Computed values

At the N12 level, Rb2AgAsF6 in Fm-3m shows a softest optical mode frequency at q = 0 (negative if unstable) of -45.58 cm-1, a mean electronic dielectric constant ε_∞ of 2.773, a long-wavelength index of refraction (isotropic average) of 1.665 and a signed birefringence (n_ε − n_ω) of 0.000.
According to r²SCAN, MnPd₇As₂ in #139 has an electron occupation of the 4p subshell per arsenic atom of 3.5 and a band center ε_4p − E_F of occupied As states of -5.02 eV.
At the r²SCAN+rVV10 level, Er₇FeI₁₂ in #148 shows a local magnetic moment on Fe excluding 4f moments of -0.47 μ_B.
According to r²SCAN+rVV10 with HSE06 band edges, I-42d AgInSe2(101) on Pm-3m TlCl(110) has a VBM of AgInSe₂ relative to TlCl of 0.99 eV.
According to SCAN, MgLa₂SiO₆ in #148 (-3.6% biaxial strain in the (0001) plane) (remark: doubtful) has a directional harmonic mean hole mass ⟨1/m_h*⟩⁻¹ of 1.740 m0.
At the r²SCAN+rVV10 with HSE06 band edges level, selenium on the bromine site (SeBr) in caesium bismuth bromide in #164 (site 3e at 0.5 0 0) shows a PL FWHM (300 K, electron capture, initial charge 0) of 0.49 eV.
At the r²SCAN level, Y₂Nb₄Al₃N₃ in #15 shows a plasma frequency ω_p of 2.12 eV, a √⟨v_F²⟩ of 2.43 ×10⁵ m/s, a ρ·λ of 28.9 ×10⁻¹⁶ Ω m², a minimum plasma frequency of 2.00 eV, an ω_p,max of 2.31 eV and a ρ × λ (best axis) of 24.9 ×10⁻¹⁶ Ω m².
Measurements on SrWO4 (I41/a) find a highest zone-centre phonon of 921 cm⁻¹ (room-temperature Raman scattering). According to r²SCAN, strontium tungsten oxide in #125 (remark: without LO-TO splitting) has a highest optical phonon frequency at Γ of 921 cm-1.
According to r²SCAN+rVV10, Cs₄Pa₃US₁₂ in #229 has a size of the spin moment per uranium atom with spin-orbit interaction included of 1.08 μ_B.
At the GGA-PBEsol level, Pd₂Cu₂InSn in #107 shows an E_form of -0.26 eV/atom.
According to r²SCAN, La₂PdAl₃ in #194 has a maximum ρλ over the transport axes of 23.8 ×10⁻¹⁶ Ω m².
According to r²SCAN with HSE06 band edges, a tantalum self-interstitial (Taᵢ) in Sr₂TaN₃ in #15 (in the growth that favours it most) has a defect formation energy ΔH_D,q (q = +5, E_F = E_V) of -4.82 eV, a defect formation energy ΔH_D,q (q = +4, E_F = E_V) of -3.16 eV, a defect formation energy ΔH_D,q (q = +3, E_F = E_V) of -2.42 eV, a defect formation energy ΔH_D,q (q = +2, E_F = E_V) of -0.51 eV, a defect formation energy ΔH_D,q (q = +1, E_F = E_V) of 1.44 eV and a defect formation energy ΔH_D,q (q = 0, E_F = E_V) of 3.83 eV.